First-principles data

Compound & Symmetry & System & experimental value & Theory & Remark & Result \\
\hline
Ga2GeO5 & Pnnm & C substituting for Ga (5-fold site), 1 in 8 & - & r2SCAN & doubtful & total spin magnetic moment of the cell 0.500 μB; maximum local spin moment 0.091 μB \\
Ba2BiO6Sc & Fm-3m & - & - & r2SCAN & - & density-of-states mass of conduction electrons 1.1 mₑ; effective density of states in the conduction band at room temperature 3.1e+19 cm⁻³; CB1–CB2 separation 2.93 eV; effective mass of a hole (m*_h) 2.0 mₑ; valence-band density-of-states effective mass 6.8 mₑ; effective valence band density of states (300 K) 4.4e+20 cm⁻³ \\
Fe4Ga11Mn9 & Cmmm & - & - & r2SCAN+DMFT at 600 K with a fixed double counting & - & share of the density of states projected onto magnetic ions at the poorer gap edge in dynamical mean-field theory (0 if there is no gap or a wide band sets it) 0.00 % \\
In2IrMg4Rh & P-6m2 & - & - & r2SCAN & - & ε_2 at 3 eV excluding the intraband (Drude) term 8.1; ε_2 at 5 eV excluding the intraband (Drude) term 5.5 \\
thiospinel FeS4Sc2 & - & - & - & HSE06 & - & calculated minimum direct energy gap 2.20 eV \\
Co8Nb3Ti & P3m1 & - & - & BEEF-vdW & - & DOS within ~0.4 eV of E_F 1.536 states/eV per atom; near-E_F spin polarization -14.61 %; maximum local spin moment 1.141 μB \\
Mg3RhIr2In3 & P-62m & - & - & r2SCAN & - & spectral extent of optical hyperbolicity 0.00 eV; mean interband ε″ (800–2500 nm) 26 \\
NiSi2Sr & R-3m & - & - & r2SCAN & metallic, and in good metals electrons carry most of the heat & electronic part of the thermal conductivity at room temperature derived from the electrical resistivity via the W–F law 47 W/mK; K/G 1.67; longitudinal acoustic velocity 5.98 km/s; speed of sound (transverse waves) 3.45 km/s; average speed of sound 3.83 km/s; Debye temperature (Θ_D) 428 K; minimum lattice thermal conductivity κ_min 1.0 W/mK \\
CrCoGe & P63/mmc & - & a = 4.092, c = 5.145 Å (300 K, diffraction) & PBEsol & - & ρ_calc 8.602 g cm⁻³; mean nearest-neighbor separation 2.390 Å; lattice parameter a 4.046 Å; cell parameter along the c axis 4.999 Å; avg. NN distance at the Cr site (14 neighbors) 2.628 Å \\
C2/c Pd5B2(100) on Fm-3m PaN(110) & - & - & - & r2SCAN+rVV10 & - & ideal work of separation (W_sep) 3.42 J m-2; shortest interatomic distance across the interface 2.12 Å; ΔΦ (Pd5B2 relative to PaN) 1.66 eV \\
ErMgSn & I4/mmm & - & - & r2SCAN & - & Fermi-level DOS including spin-orbit effects 0.31 per eV per atom \\
AsInO4 & I4_1/amd & at 300 K & - & r2SCAN & - & frequency at 50% cumulative lattice thermal conductivity for 100 nm grains 94 cm-1; frequency at 90% cumulative lattice thermal conductivity for 100 nm grains 226 cm-1 \\
ordered Sr0.5Ca0.5Ag & Fm-3m & - & - & optPBE-vdW & - & lowest ω_opt(Γ) (< 0 if imaginary) 58.74 cm-1 \\
KSn2VCl8 & P-1 & - & - & HSE06 & - & calculated minimum direct energy gap 2.53 eV; calculated band gap with SOC 2.42 eV \\
Pt2SiSr & R-3m & - & - & r2SCAN with the coupling to phonons & - & r2SCAN Sommerfeld coefficient 6.61 mJ/(mol K²) \\
Co2CuSc5 & I4/mcm & - & - & r2SCAN + spin-orbit coupling & - & MAE per unit volume 0.10 MJ/m³; MCA energy 0.046 meV per magnetic atom \\